Calculated properties

compound	space group	case	measured	theory	remark	maximum zone-center phonon frequency (no LO-TO splitting) [cm-1]
trigonal Y3Te2Se	#164	-	-	LDA	without LO-TO splitting	217
cubic Nd3Sb5O12	#217	-	-	r2SCAN	without LO-TO splitting	684
hexagonal Ga2S3	-	(0001) in-plane biaxial strain of +1%	unstrained Ga2S3 (Cc): highest zone-centre phonon = 407 cm⁻¹ (powder, Raman scattering)	PBEsol	without LO-TO splitting	392
MgHgS2	P-4m2	-	-	PBEsol	without LO-TO splitting	347
YSc2GaN4	Pm	-	-	HSE06	without LO-TO splitting	675
trigonal Nb2C	#164	-	-	r2SCAN	without LO-TO splitting	614
zinc-blende ZnO	-	-	ZnO (P63mc): highest zone-centre phonon = 552 cm⁻¹ (the silent B1 mode, at 10 K, by inelastic neutron scattering, on a single crystal)	PBEsol	without LO-TO splitting	386
monoclinic Bi3AuO6	#10	-	-	r2SCAN	without LO-TO splitting	602
K2GaYO4	P2/m	-	-	HISS+SOC	without LO-TO splitting	582
AlB2P2As	C2	-	-	PET-MAD-S 1.6 (machine-learned potential)	without LO-TO splitting	707
tetragonal BaAlAu2Zn	#119	-	-	PBEsol	without LO-TO splitting	235
La4Ag3Zn	P4/mmm	at 8 GPa	-	r2SCAN	without LO-TO splitting	143